Simulation summary

compound	space group	theory	result	experiment
K₃HoY₂Se₆	C2/m, monoclinic	r2SCAN+rVV10 shifted to the HSE06 gap	refractive index at 589 nm normal to the ab plane 2.29; index of refraction along a at a wavelength of 589 nm 2.45; index of refraction along b at a wavelength of 589 nm 2.45	-
molybdenum oxide tetrachloride	P1̄, triclinic	r2SCAN+rVV10 shifted to the HSE06 gap	RI at 589 nm (25° from the c axis) 2.12; refractive index at 589 nm in a direction 44° from the b axis 2.67; refractive index at 589 nm for light polarized at 34° to a 2.90	-
CuGa₅Se₈	P4̄2m, tetragonal	r2SCAN shifted to the HSE06 gap	refractive index at 589 nm (E ⊥ c) 2.90; refractive index at 589 nm for light polarized along c 3.10	refractive index = 2.67 (polycrystal, at 1550 nm, 295 K, spectroscopic ellipsometry at 0.8 eV)
C₈H₁₂Cl₄N₄S₂Zn	P1̄, triclinic	r2SCAN+rVV10 shifted to the HSE06 gap	refractive index at 589 nm in a direction 7° from the b axis 1.71; RI at 589 nm (43° from the c axis) 1.85; refractive index at 589 nm for light polarized at 40° to a 1.91	-